Calculated properties

| Compound | Space group | Case | Method | Result | expt. |
|---|---|---|---|---|---|
| 9R-BaMnO3 | R-3m | - | r2SCAN+rVV10 | ρ 6.28 g/cc; atomisation energy per atom 5.55 eV atom⁻¹ | BaMnO3 (β, hexagonal, P63/mmc): density 6.07 g/cm³ (pycnometry) |
| ScGaN2 | R-3m | +1% biaxial strain in the (0001) plane | PBE | strain energy per atom 2.981 meV per atom; direction-averaged in-plane stress σip (positive for tension) 4.605 GPa | - |
| MgB4 | Pnma, No. 62 | - | r2SCAN | V/N 8.9 Å³/atom | volume 9.04 Å³/atom (diffraction) |
| CdI2-type PtSe2 | - | +0.75% isotropic strain within the (0001) plane | PBE+D3(BJ) | length of lattice vector a 3.800 Å; lattice constant c 4.769 Å; ρ 9.830 g/cc; mean distance to the closest neighbouring atom 2.532 Å; shortest Pt nearest-neighbour distance 2.532 Å; first-shell Pt bond distance (max.) 2.532 Å | unstrained PtSe2 (1T bulk, P-3m1): a = 3.727 Å; unstrained PtSe2 (P-3m1): density 9.53 g/cm³ |